Calculated properties

α-AlH3, under 15 GPa | DFT-PBEsol | calculated Eg^dir 3.316 eV; vs expt.: AlH3 (R-3c) at ambient pressure: optical gap 3.72 eV (powder, UV-vis diffuse reflectance absorption edge)
BiSbSe3 (space group Pmc21, orthorhombic) | SCAN | calculated Eg^dir 0.924 eV